First-principles data

Within r2SCAN+rVV10, rhombohedral CdSnAsP [R3m, #160] is found to have a volume of 27 Å³ per atom.
Within DFT-r2SCAN, tetragonal Pr2Be2GeO7 [P-421m, #113] (600 K) is found to have a lattice thermal conductivity within one 100 nm grain (a) of 2.9 W/(m K), a lattice thermal conductivity within one 100 nm grain (b) of 2.9 W/(m K) and a lattice thermal conductivity within one 100 nm grain (c) of 2.6 W/(m K).
tetragonal HfPd9Bi2 [P4/mmm, #123] was studied in DFT-r2SCAN, where its interband ε2 (0.5 eV) equals 38, its interband ε2 (0.75 eV) equals 44, its interband ε2 (1 eV) equals 36, its interband ε2 (1.25 eV) equals 32, its interband ε2 (1.5 eV) equals 28 and its interband ε2 (2 eV) equals 33.
Within DFT-r2SCAN, TaCuAu2 [P4mm] is found to have a quadrupole coupling size (Cu) of 9.28 MHz and a highest NQR line (Cu) of 4.64 MHz.
hexagonal BaAuSn [P-6m2, #187] was studied in DFT-r2SCAN, where its states at Fermi level with spin-orbit coupling equals 0.55 per eV per atom.
elpasolite Cs2NaCeCl6 was studied in r2SCAN+U, where its magnetic moment equals 0.1 μB per atom.
Within HSE06+D3, InSiS3 [P-31m] is found to have a lowest optical phonon at the zone centre (negative if imaginary) of 55.29 cm⁻¹.
Within DFT-r2SCAN, triclinic Sr3Ca2(PO4)3F [P1, #1] is found to have an elastic constant (C11) of 167 GPa, an elastic constant (C12) of 52.9 GPa, an elastic constant (C13) of 54.4 GPa, an elastic constant (C22) of 142 GPa, an elastic constant (C23) of 48.6 GPa and an elastic constant (C33) of 141 GPa.
Within r2SCAN+rVV10 with HSE06 band edges, SrZnO2(001) deposited on ZrS2(0001) is found to have a valence offset (film less substrate) of -0.68 eV and a conduction offset (film less substrate) of 1.51 eV.
In experiments on LaAlO3 (R-3c), the thermal conductivity is 9 W/(m K) (295 K) and the thermal conductivity is 0.32 W/(cm K), or 32 W/(m K) (single crystal, substrate at superconducting YBCO bolometer operating temperature). LaAlO3 [Cmcm] (at 300 K) was studied in DFT-r2SCAN, where its lattice thermal conductivity (a) equals 3.2 W/(m K), its lattice thermal conductivity (b) equals 3.6 W/(m K) and its lattice thermal conductivity (c) equals 4.8 W/(m K).
Within r2SCAN+rVV10, monoclinic TiP2S8Cl2 [P21/c, #14] is found to have a mean Bader charge (Ti) of 1.96 e, a mean Bader charge (P) of 1.61 e, a mean Bader charge (S) of -0.51 e and a mean Bader charge (Cl) of -0.54 e.
Within DFT-r2SCAN, hexagonal Zr6NiAs2 [P-62m, #189] is found to have a colour CIELAB (L*) of 78, a colour CIELAB (a*) of -2, a colour CIELAB (b*) of 4 and a colour CIELAB (C*) of 5.
Experiment gives Ga0.5In0.5Sb (alloy, F-43m) a band gap of 0.34 eV. Within DFT-r2SCAN, monoclinic InGaSb2 [Cm, #8] is found to have a calculated band gap of 0.0 eV.
Within r2SCAN with HSE06 band edges, an Al vacancy defect (VAl) in tetragonal SrGaAlS4 [P4/nbm, #125] (remark: further charges may be stable) is found to have a unpaired electrons (charge +3) of 0.00, a unpaired electrons (charge +2) of 1, a unpaired electrons (charge +1) of 0.00, a unpaired electrons (charge -1) of 0.00, a unpaired electrons (charge -2) of 1 and a unpaired electrons (charge -3) of 0.00.
Within DFT-r2SCAN, tetragonal CaCu2Au4 [I4/mmm, #139] is found to have a formation energy of -0.3 eV per atom.
Experimentally, YB4 (P4/mbm) has a volume of 10.16 Å³/atom (diffraction). Within rVV10, tetragonal YB4 [P4/mbm, #127] is found to have a volume of 10 Å³ per atom.
orthorhombic La2Au4Zn2GaSn [C222, #21] was studied in DFT-PBEsol, where its formation energy equals -0.6 eV per atom.
rhombohedral Pd4Al3 [R-3, #148] was studied in DFT-r2SCAN, where its field gradient Vzz (Al) equals -0.76 ×10²¹ V/m², its field gradient's asymmetry (Al) equals 0.44, its quadrupole coupling size (Al) equals 2.68 MHz and its highest NQR line (Al) equals 0.778 MHz.
monoclinic Eu2Mo3O12 was studied in DFT-r2SCAN, where its bulk over shear modulus equals 2.11, its longitudinal sound speed equals 4.40 km/s, its transverse sound speed equals 2.37 km/s, its mean sound speed equals 2.65 km/s, its Debye temperature equals 327 K and its minimum lattice thermal conductivity equals 0.88 W/(m K).
Within r2SCAN+rVV10, monoclinic Cs8(SH)3(SeH)3S·H2O [Pm, #6] (non-spin-polarized) is found to have a density of 3.94 g/cm³ and a cohesive energy of 3.00 eV/atom.
Within r2SCAN+rVV10 with HSE06 band edges, PbS(110) deposited on InVO4(001) is found to have a valence offset (film less substrate) of 3.39 eV.
As measured, Fe(OH)2 (P-3m1) has a Néel temperature of 34 K. Within r2SCAN+U+rVV10 fit to orders, Monte Carlo, Fe(OH)2 [P-3m1] (transition: Néel) is found to have a Néel temperature by the fit to orders of 20 K.
Electron self-trapping in monoclinic Tm4O4(BO3)Cl [P21/c, #14] was studied in DFT-r2SCAN (remark: the carrier may be free), where its trapping energy equals 0.82 eV, its level below conduction band equals 2.05 eV, its distortion energy equals 1.23 eV and its hopping barrier equals 0.27 eV.
Cu2C5NH4SCl [Pc] was studied in DFT-r2SCAN, where its electrons per atom (filled shells, N 2p) equals 3.3, its band centre from the valence band top (filled shells, N 2p) equals -5.77 eV, its electrons per atom (filled shells, H 1s) equals 0.6, its band centre from the valence band top (filled shells, H 1s) equals -7.27 eV, its electrons per atom (filled shells, Cu 3d) equals 9.8 and its band centre from the valence band top (filled shells, Cu 3d) equals -1.62 eV.